Calculated properties

r2SCAN+rVV10 gives KNO2 (Imm2) a V/N of 17.8 Å³ per atom. As measured, KNO2 (Cm) has a volume of 18.41 Å³/atom (diffraction).

DFT-r2SCAN predicts that BaNiS2 (I212121, no. 24) has a V/N of 23.2 Å³ per atom. When BaNiS2 (P4/nmm) is measured, the volume is 21.82 Å³/atom (diffraction).

DFT-PBEsol gives TaTi2W (Fm-3m, no. 225) a V/N of 16.1 Å³ per atom.

DFT-PBE gives Cl3K4MnSb (P4/nmm, no. 129) a V/N of 31.9 Å³ per atom.

r2SCAN+rVV10 predicts that Ba2InSe5Y (P-1, no. 2) has a V/N of 30.2 Å³ per atom. Experiment gives Ba2InSe5Y (Cmc21) a volume of 29.37 Å³/atom (153 K, diffraction).

DFT-r2SCAN gives Na2PbSnF6 (R3) a V/N of 15.9 Å³ per atom.

DFT-r2SCAN gives Ir2P (Fm-3m) a V/N of 14.2 Å³ per atom. When it is measured, the volume is 14.19 Å³/atom (diffraction).

DFT-r2SCAN gives AuIn2 (Fm-3m) (+1% biaxial strain in the (111) plane) a V/N of 23.9 Å³ per atom. As measured, unstrained AuIn2 (Fm-3m) has a volume of 22.91 Å³/atom (diffraction).

r2SCAN+rVV10 gives Br2KOV (P4/mmm, no. 123) a V/N of 21.4 Å³ per atom.

DFT-PBEsol predicts that lithium hexafluorogallate (R3, no. 146) has a V/N of 9.8 Å³ per atom. Experimentally, Li3GaF6 (C2/c) has a volume of 10.22 Å³/atom (293 K, diffraction).

DFT-PBE predicts that hcp yttrium (biaxially strained by -1.5% in the (11-20) plane) has a V/N of 32.4 Å³ per atom. Experiment gives unstrained Y (P63/mmc) a volume of 33.01 Å³/atom (diffraction).

DFT-PBE gives BaPbHf2O6 (R3m) a V/N of 14.8 Å³ per atom.

r2SCAN+U predicts that O6Ra2TcTi (Amm2, no. 38) has a V/N of 13.6 Å³ per atom.

DFT-r2SCAN gives hP16-tungsten triboride (P63/mmc, no. 194) a V/N of 9.2 Å³ per atom.

r2SCAN+SOC predicts that TaSi2C3 (P3m1) has a V/N of 11.6 Å³ per atom.

DFT-r2SCAN predicts that CdCsLuTe3 (Cmcm, no. 63) has a V/N of 37.6 Å³ per atom. As measured, CdCsLuTe3 (Cmcm) has a volume of 36.40 Å³/atom (293 K, diffraction).